1. BiAl2Te4 (space group P4/nnc): r2SCAN+rVV10 (remark: without LO-TO splitting) highest Γ-point phonon frequency 371 cm⁻¹
2. rock-salt PbTe (space group Fm-3m): r2SCAN+rVV10 (remark: without LO-TO splitting) highest Γ-point phonon frequency 33 cm⁻¹; vs observed: highest zone-centre phonon = 31.69 cm⁻¹ (300 K, zone-centre TO phonon)
3. WPd3 (space group I4/mmm), on the lattice of NbPd3: PBEsol (remark: without LO-TO splitting) highest Γ-point phonon frequency 214 cm⁻¹
4. Ni2MnF6 (space group P-31m): r2SCAN+U (remark: without LO-TO splitting) highest Γ-point phonon frequency 482 cm⁻¹
5. GaAlP2 (space group R-3m), +3% biaxial strain in the (0001) plane, other dimensions held: GFN1-xTB (tight binding) (remark: without LO-TO splitting) highest Γ-point phonon frequency 371 cm⁻¹
6. monoclinic Ga2S3 (space group Cc): r2SCAN+rVV10 (remark: without LO-TO splitting) highest Γ-point phonon frequency 406 cm⁻¹; vs observed: highest zone-centre phonon = 407 cm⁻¹ (powder, Raman scattering)
7. Sr3TaN3 (space group Cmcm), on the lattice of Ca3TaN3: PBEsol (remark: without LO-TO splitting) highest Γ-point phonon frequency 836 cm⁻¹
8. AuSiAs (space group C2): r²SCAN (remark: without LO-TO splitting) highest Γ-point phonon frequency 433 cm⁻¹
9. TiCrSb (space group Pnma): r²SCAN (remark: doubtful; without LO-TO splitting) highest Γ-point phonon frequency 277 cm⁻¹
10. Ba4OF6 (space group P6_3mc): r²SCAN (remark: without LO-TO splitting) highest Γ-point phonon frequency 418 cm⁻¹
11. Rh5Ni (space group P4/mmm), +2% uniaxial strain along [001], other dimensions held: PBEsol (remark: without LO-TO splitting) highest Γ-point phonon frequency 239 cm⁻¹
12. HgCd3S2Te2 (space group P3m1), on the lattice of HgZn3S2Te2: r²SCAN (remark: without LO-TO splitting) highest Γ-point phonon frequency 336 cm⁻¹
13. NaCaFeAmO6 (space group F-43m): r2SCAN+U (remark: has imaginary modes; without LO-TO splitting) highest Γ-point phonon frequency 699 cm⁻¹
14. ZrSn2O6 (space group P-31m): PBEsol (remark: without LO-TO splitting) highest Γ-point phonon frequency 697 cm⁻¹
15. Ca2RhVO6 (space group P2_1/c): r2SCANh (remark: without LO-TO splitting) highest Γ-point phonon frequency 780 cm⁻¹
16. Pb3HgTe4 (space group C2/m): PET-OMAD-S (machine-learned potential) (remark: without LO-TO splitting) highest Γ-point phonon frequency 109 cm⁻¹